First-principles data

SrSnF6 (R-3) was studied in HSE06 hybrid DFT, where its calculated largest energy gap near the Fermi level equals 8.091 eV and its calculated E_LUMO − E_HOMO equals 8.091 eV.

Within DFT (PBEsol), ErPtBi (F-43m) (-2% biaxial strain in the (001) plane) is found to have a calculated density of 13.16 g/cm3, an average nearest-neighbour interatomic distance of 2.862 Å, a shortest center-to-vertex distance in the Er coordination polyhedron of 2.862 Å, a longest Er–neighbour distance in the first coordination sphere of 2.862 Å and a strain along the (001) plane normal of 1.880 %.

Within r²SCAN+rVV10, PtTe2Se2 (#12) is found to have a ρλ figure of merit along the worst transport axis of 95.0 ×10⁻¹⁶ Ω m².

Within r2SCAN meta-GGA, Ca2Ag2GaSn3 (#8) (0.5 GPa) is found to have an atomic volume of 23.6 Å^3/atom.

the Ba2LaB18(001) surface (#123) (Ba termination above B, 4 B, B and Ba and, on the other side, B termination above 4 B, B and La) was studied in r2SCAN meta-GGA, where its mean specific surface energy equals 2.31 J/m2 and its directionally averaged mean tensile surface stress f equals -0.7 N/m.

The (0001) surface of CaZn2Sb2 (P-3m1) (ending in Zn over Sb, from the bulk band edges) was studied in r²SCAN+rVV10, where its surface ionization potential (IP) equals 4.38 eV.

AgAsS (#62) was studied in r2SCAN meta-GGA, where its convex hull distance ΔE_hull equals 17 meV/atom, its E_coh per atom equals 3.02 eV/atom and its calculated density equals 5.08 g/cm3.

Within r²SCAN with HSE06 band edges, the Mg_{Cu} defect in Cu2CdSnSe2S2 (#42) (growth conditions most conducive to defect formation) is found to have a midgap formation energy of 0.40 eV.

N-type carriers in LaAlTe2 (#6) was studied in HSE06 with spin–orbit coupling, where its highest power factor normalised by the relaxation time at room temperature equals 10 ×10¹⁰ W/(m K² s), its highest power factor normalised by the relaxation time at 600 K equals 36 ×10¹⁰ W/(m K² s) and its highest power factor normalised by the relaxation time at 900 K equals 66 ×10¹⁰ W/(m K² s).

The (110) surface of Na(H2S)(SeH) (C2/m) was studied in r²SCAN+rVV10, where its surface energy equals 0.12 J/m2.

Within r2SCAN meta-GGA, Ba2Pt2In3Sn (#8) is found to have a Ba 5d partial density of states at the Fermi level per eV per Ba atom of 0.51, a Pt 5d partial density of states at the Fermi level per eV per Pt atom of 0.25, an In 5s partial density of states at the Fermi level per eV per In atom of 0.067, an In 5p partial density of states at the Fermi level per eV per In atom of 0.49, a Sn 5s partial density of states at the Fermi level per eV per Sn atom of 0.052 and a Sn 5p partial density of states at the Fermi level per eV per Sn atom of 0.51.

A two-dimensional crystal of InBr3 (indium(III) bromide) (#12) (3-layer stack) was studied in PET-OMat-S+D3(BJ) (machine-learned potential), where its cleavage energy equals 0.19 J/m2.

Within HSE06 with spin–orbit coupling, n-type carriers in BaLaAuS3 (#63) is found to have a Seebeck coefficient (1e+18 cm⁻³ doping, 600 K) of -594 uV/K, a Seebeck coefficient (1e+19 cm⁻³ doping, 600 K) of -397 uV/K, a Seebeck coefficient (1e+20 cm⁻³ doping, 600 K) of -209 uV/K and a Seebeck coefficient (1e+21 cm⁻³ doping, 600 K) of -68 uV/K.

SrBi2O6 (#162) was studied in rev-vdW-DF2, where its length of lattice vector a equals 5.624 Å and its cell length c equals 5.336 Å. When it is measured, a = 5.541, c = 5.34 Å (diffraction).

Within r2SCAN meta-GGA, Rb4CdSi2O7 (P-1) is found to have a convex hull distance ΔE_hull of 55 meV/atom, an E_coh per atom of 4.65 eV/atom and a calculated density of 3.86 g/cm3.

CeGdSe4S2 (#38) was studied in r²SCAN+rVV10, where its Se 4p electron count per atom (filled states) equals 4.1, its selenium 4p band centre (filled states only, Fermi level at zero) equals -3.25 eV, its S 3p electron count per atom (filled states) equals 4.6 and its sulfur 3p band centre (filled states only, Fermi level at zero) equals -3.08 eV.

Within r2SCAN meta-GGA, HfMnAu4 (#123) is found to have a Mn quadrupolar coupling magnitude of 5.06 MHz and a highest nuclear quadrupole resonance frequency of manganese of 1.52 MHz.

HfZrBiP (#187) was studied in r2SCAN meta-GGA, where its bulk modulus B_0 equals 116 GPa.

Within r²SCAN+rVV10, K2CeErSe4 (#10) (remark: 4f levels left out) is found to have a convex hull distance ΔE_hull of 10 meV/atom, a calculated density of 4.94 g/cm3 and a total magnetic moment without the Er 4f contribution of 1 μB per formula unit.

FeV3O8 (#2) was studied in r²SCAN+U, where its electron DOS effective mass equals 12 mₑ, its CB effective density of states at room temperature equals 1e+21 per cm³, its energy of the next same-spin conduction band above the lowest conduction band equals 0.01 eV, its hole eff. mass equals 4.8 mₑ, its DOS effective mass m*_DOS (holes) equals 5.8 mₑ and its effective density of states in the valence band at room temperature equals 3.5e+20 per cm³.

N-type carriers in Sb2Se2S (#166) was studied in HSE06 with spin–orbit coupling, where its (S²σ/τ)_max at room temperature subject to abs(S) ≥ 100 μV/K equals 1.3 ×10¹⁰ W/(m K² s) and its (S²σ/τ)_max at T = 600 K subject to abs(S) ≥ 100 μV/K equals 5.6 ×10¹⁰ W/(m K² s).

SeF (#1) was studied in r²SCAN+rVV10, where its hole effective mass at 3° from the a axis equals 0.44 mₑ, its effective mass of holes at 12° to the ac-plane normal equals 2.7 mₑ and its valence-band hole effective mass at an angle of 4° to the reciprocal axis c* equals 32 mₑ.

A two-dimensional crystal of ordered Hf0.8Zr0.2S2 (#12) (1-layer) was studied in HSE06+D3, where its cleavage energy equals 0.24 J/m2.

Within r2SCAN meta-GGA, La2TiVN5 (#36) is found to have a hole eff. mass (c direction) of 0.72 mₑ, a hole mass along the a-axis of 1.1 mₑ and a b-axis hole effective mass of 1.2 mₑ.

Within r²SCAN+U, K2ZnMnF6 (#225) is found to have a mean local plus induced spin moment per Mn atom of 5 μ_B.

Ti4PTe5 (#12) was studied in r2SCAN meta-GGA, where its Ti 3d partial density of states at the Fermi level per eV per Ti atom equals 0.78, its P 3p partial density of states at the Fermi level per eV per P atom equals 0.026, its Te 5s partial density of states at the Fermi level per eV per Te atom equals 0.005 and its Te 5p partial density of states at the Fermi level per eV per Te atom equals 0.21.

H2SO4 (sulfuric acid) (#15) (1.5 GPa) was studied in PET-OMAD-S+D3(BJ) (machine-learned potential), where its atomic volume equals 9.7 Å^3/atom. Experimentally, H2SO4 (C2/c) at ambient pressure has a volume of 11.15 Å³/atom (diffraction).

Within r²SCAN+U, BaTbMn2O5 (P4/nmm) is found to have a hydrostatic bulk modulus of 123 GPa.

SrZr4Te8 (#12) was studied in DFT (PBEsol), where its atomic volume equals 33.3 Å^3/atom.

Ca4ScPd5 (#123) was studied in r2SCAN meta-GGA, where its ρλ figure of merit along the worst transport axis equals 22.4 ×10⁻¹⁶ Ω m².

r-TiAl2 was studied in r²SCAN-L, where its electronic DOS in a window of about ±0.4 eV centered on the Fermi energy equals 0.448 states/eV per atom.

Within r²SCAN+rVV10 shifted to the HSE06 gap, C10H18Cu3N4O16P4 (P-1) is found to have a refractive index n (λ → ∞) of 1.71, an optical permittivity ε_opt of 2.92, a real refractive index (589 nm) of 1.73, a birefringence in the long-wavelength limit of 0.154, a double refraction for 589 nm light of 0.173 and an Abbe value of 34.